## rhombohedral Sc2VMoO6 [R3]
r2SCAN+U results
rms displacement of O along c at 298 K: 0.076 Å
root-mean-square displacement of oxygen perpendicular to the c axis at 298 K: 0.071 Å

## monoclinic CaSb2O4 [C2/m], conduction electrons
HSE06 with spin–orbit coupling results
maximum PF/τ at room temperature: 9.7 ×10¹⁰ W/(m K² s)
maximum PF/τ at 600 K: 21 ×10¹⁰ W/(m K² s)
maximum PF/τ at 900 K: 39 ×10¹⁰ W/(m K² s)

## trigonal Mg2Al2Se4S [P-3m1]
r2SCAN+rVV10 results
first moment of the normalized magnesium partial phonon density of states: 226 cm⁻¹
first moment of the normalized aluminum partial phonon density of states: 311 cm⁻¹
first moment of the normalized selenium partial phonon density of states: 146 cm⁻¹
first moment of the normalized sulfur partial phonon density of states: 206 cm⁻¹

## tetragonal Cu2HgPbTe4 [I-42m]
DFT-PBEsol results
remark: metallic, and in good metals electrons carry most of the heat; the lattice part leaves out scattering by electrons, so may be too high
lowest optical-branch frequency at the BZ center (negative for an imaginary mode): 36.10 cm⁻¹
κl,avg (300 K): 2.402 W m⁻¹ K⁻¹
κL perpendicular to c at room temperature: 2.633 W m⁻¹ K⁻¹
phonon thermal conductivity along the c-axis at room temperature: 1.940 W m⁻¹ K⁻¹
orientation-averaged phonon thermal conductivity at room temperature for isotopically pure material: 2.415 W m⁻¹ K⁻¹

## monoclinic CdZn6S7 [C2], neutral sulfur vacancy (site 1 of 4), calculated in a cell of 28 atoms
hybrid DFT (HSE06) results
calculated largest gap near EF: 2.874 eV
calculated gap between the highest occupied and lowest unoccupied levels: 2.874 eV

## BiAlV2O8 [P-3m1]
DFT (r2SCAN) results
3d-projected electron count per V site in the occupied bands: 2.9
occupied V 3d band center relative to the valence band maximum: -3.31 eV
2p-projected electron count per O site in the occupied bands: 4.9
occupied O 2p band center relative to the valence band maximum: -2.45 eV

## Be2SnGeP4 [I-4]
r2SCAN shifted to the HSE06 gap results
long-wavelength refractive index: 3.06
electronic part of the relative permittivity (εel): 9.38
real refractive index (589 nm): 3.39
long-wavelength birefringence: 0.078
optical anisotropy Δn (589 nm): 0.111
direct absorption onset at α = 1 μm⁻¹: 2.70 eV

## rhombohedral VFe11Si4 [R-3m]
DFT (r2SCAN) results
E_form: -0.2 eV per atom

## hexagonal Ti3MoN4 [P63/mmc]
DFT (r2SCAN) results
E_form: -1.5 eV per atom

## monoclinic MnCrNbTe4 [Cm]
DFT (r2SCAN) results
volume: 25 Å3/atom

## In0.125Ga0.875As/AlAs grown on AlAs(001)
HSE06 with spin–orbit coupling results
Ec(AlAs) - Ec(In0.125Ga0.875As): 0.283 eV
Ev(In0.125Ga0.875As) - Ev(AlAs): 0.630 eV
calculated band gap of In0.125Ga0.875As: 1.079 eV
calculated band gap of AlAs: 1.992 eV

## trigonal Au6In2Ga [P-3m1]
DFT (r2SCAN) results
E_form: -0.1 eV per atom

## trigonal RhIrPt [P3m1], Mössbauer signal from 193Ir nuclei
DFT (r2SCAN) results
δIS (Ir, rel. to Ir metal): 0.11 mm/s

## orthorhombic CsCoAmS3 [Cmcm]
r2SCAN+rVV10 results
Co spin moment magnitude (with SOC): 2.26 μ_B
Am spin moment magnitude (with SOC): 5.51 μ_B
S spin moment magnitude (with SOC): 0.15 μ_B

## (310) orthorhombic Be3TeS2 surface [Cmc21]
r2SCAN+rVV10 results
surface formation energy: 0.6 J m⁻²

## cubic Mn2Al3 [P4132]
DFT (r2SCAN) results
shear modulus: 61.6 GPa
Young's modulus: 149 GPa
Poisson coefficient: 0.21
ρ_calc: 4.54 g/cm^3
bulk modulus (K): 84.2 GPa
A^U: 0.13

## Zn0.9375Cd0.0625S/Zn0.9375Mg0.0625S0.3125Se0.6875 grown on ZnS0.9375Te0.0625(001)
HSE06 with spin–orbit coupling results
Ec(Zn0.9375Mg0.0625S0.3125Se0.6875) - Ec(Zn0.9375Cd0.0625S): -0.063 eV
Ev(Zn0.9375Cd0.0625S) - Ev(Zn0.9375Mg0.0625S0.3125Se0.6875): -0.581 eV
calculated band gap of Zn0.9375Cd0.0625S: 3.238 eV
calculated band gap of Zn0.9375Mg0.0625S0.3125Se0.6875: 2.594 eV

## Ga2SnTe [I-42d], electrons
r2SCAN with spin–orbit coupling results
remark: The undoped crystal's own electrons and holes change the coefficient by 10 μV/K or more up to 10¹⁸ per cm³ at 600 K and up to 10¹⁹ at 900 K, and the second set's often at heavier doping and lower temperature too. Those values hang on the gap, and on giving electrons and holes the same relaxation time. r2SCAN usually makes a gap too narrow. HSE06 gives these bands a gap of 0.56 eV
maximum PF/τ at room temperature: 14 ×10¹⁰ W/(m K² s)
maximum PF/τ at 600 K: 42 ×10¹⁰ W/(m K² s)
maximum PF/τ at 900 K: 74 ×10¹⁰ W/(m K² s)

## AlSi3N5 [Pm]
DFT (r2SCAN) results
calculated band-gap energy: 2.4 eV

## Ca3Ti2Si3O12 garnet
r2SCAN+U results
maximum sphere-projected spin moment: 0.72 μ_B
splitting between spin-up and spin-down bands averaged over the top 1 eV of filled states: 0.000 eV
average spin splitting in the lowest 1 eV of unoccupied states: 0.00 eV
energy difference E_non-AM − EAM between the most stable non-altermagnetic and altermagnetic orders: 0.5 meV per magnetic atom

## monoclinic YbP2N4 [Cc]
DFT (r2SCAN) results
CB effective mass me* at 14° from the a* direction: 0.63 m0
effective mass of electrons along the crystallographic b axis: 1.3 m0
electron mass 14° off the c-axis: 1.9 m0

## monoclinic Li5NiMn2O8 [C2/m]
r2SCAN+U shifted to the HSE06 gap results
long-wavelength refractive index: 2.25
electronic part of the relative permittivity (εel): 5.07
real refractive index (589 nm): 2.38
long-wavelength birefringence: 0.201
optical anisotropy Δn (589 nm): 0.246
reciprocal dispersive power: 11

## B3PAsSb [Cm], -1.6% uniaxial strain along [100]
DD-RSH-CAM results
calculated minimum vertical band gap: 1.641 eV

## Ba2NdMoO6 [P-1]
r2SCAN+U results
C45: 9.6 GPa
C46: 2.3 GPa
C56: -2.1 GPa

## tetragonal Sc3Au2Zn [P4/mmm]
DFT (r2SCAN) results
EFG Vzz (Zn): 1.73 ×10²¹ V/m²
EFG asymmetry (Zn): 0.00
Zn NQCC (absolute value): 5.10 MHz
position of the highest-frequency peak in the zinc NQR spectrum: 1.53 MHz

## Si2N2O(100) deposited on Zn2PN3(100), fit 2
r2SCAN+rVV10 results
minimum distance across the interface d_min: 1.82 Å

## Sn3TeSe8 [R-3m], sheet, 1 layer
HSE06+D3(BJ) results
remark: doubtful: this k-mesh is coarse for a metal
VBM depth below vacuum: 5.9 eV

## tetragonal Ni2Sc3B2N3 [I4/mmm]
DFT (r2SCAN) results
bulk modulus B0: 215 GPa

## cubic zinc dioxide
DFT (r2SCAN) results
ρ_calc: 5.59 g/cm^3
formation energy ΔEcp relative to the most competing phases: 213 meV atom⁻¹
cohesive energy (E_coh): 3.27 eV per atom
measured: density 5.6 g/cm³ (cubic, X-ray density, Z = 4)

## orthorhombic YCu [Cmcm]
DFT (r2SCAN) results
bulk modulus B0: 70 GPa
measured: YCu (Pm-3m): bulk modulus 70.1 GPa (single crystal, from measured single-crystal elastic constants)

## monoclinic La4Zn2N [C2/m]
DFT (r2SCAN) results
N NQCC (absolute value): 0.335 MHz
position of the highest-frequency peak in the nitrogen NQR spectrum: 0.297 MHz

## Zn5OSe4 [I-4m2]
hybrid DFT (HSE06) results
calculated direct gap Eg^dir: 2.02 eV